First-principles data

Experiment gives TiO2 (P42/mnm) an exciton binding of 0.004 eV (by wavelength-modulated optical absorption, on a single crystal). Calculations on TiO₂ [Pn-3m] with the Bethe-Salpeter equation (on r²SCAN's bands) yield a BSE binding energy of the lowest singlet exciton of 0.509 eV, an E(S_1) − E(T_1) of 74.2 meV, a f_osc (first bright exciton, optimal polarization) of 11.5 per nm³, a total oscillator strength per unit volume of the lowest-energy bright exciton of 11.47 per nm³, an offset above S_1 of the lowest singlet exciton that is not optically dark of 0.000 meV and an energy of the first bright exciton relative to the lowest singlet exciton of 0.000 meV. Calculations on N₂H₈K₁₀NaZn₆RhF₂₈ [P1] with the Bethe-Salpeter equation (on r²SCAN's bands) yield a BSE binding energy of the lowest singlet exciton of 4.266 eV, an E(S_1) − E(T_1) of 595.9 meV and an offset above S_1 of the lowest singlet exciton that is not optically dark of 3639 meV. Calculations on α-AlLi₃H₆ with the Bethe-Salpeter equation (on r²SCAN's bands) yield a BSE binding energy of the lowest singlet exciton of 0.771 eV, an E(S_1) − E(T_1) of 227.6 meV, an offset above S_1 of the lowest singlet exciton that is not optically dark of 304 meV and an energy of the first bright exciton relative to the lowest singlet exciton of 304 meV.